C8H7N3O3 in Cc
functional: r²SCAN+rVV10
calculated energy gap: 1.96 eV

cubic CdF$_{2}$(110)/tetragonal CuBSe$_{2}$(101) interface
functional: r²SCAN+rVV10
interface separation energy: 0.640 J/m2
minimum atom–atom distance between film and substrate: 2.02 Å
interfacial dipole: -0.538 eV

zincblende Ge$_{0.5}$Si$_{0.5}$, Cd at the Ge position
functional: r²SCAN with HSE06 band edges
ZPL of the conduction-band-to-defect transition (initial charge state 0): 0.73 eV
reorganisation energy λ for electron capture by a centre of charge 0: 0.15 eV
average vibrational quantum for electron capture by a centre of charge 0: 36 meV
lower-bound estimate of the Huang–Rhys parameter S for electron trapping in charge state 0: 4.1
classical barrier for electron capture by multiphonon emission at a center of charge 0: 0.56 eV
emission maximum assuming radiative electron capture by a center of charge 0: 0.58 eV

SrCa$_{3}$Sn$_{4}$O$_{12}$ in Pm
functional: a hybrid's calculation of manganese's light (HSE06 ΔSCF on r²SCAN+U's structure, scaled to measurement)
E$_{em}$(Mn²⁺): 2.034 eV